| composition | volume of the conventional unit cell, experimental |
|---|---|
| ErAgW2O8 (C2/m, 48 atoms per cell, diffraction) | 605 Å³, or 12.60 Å³ per atom |
| Rh (fcc, Fm-3m, 4 atoms per cell) | 54.61 Å³, or 13.65 Å³ per atom |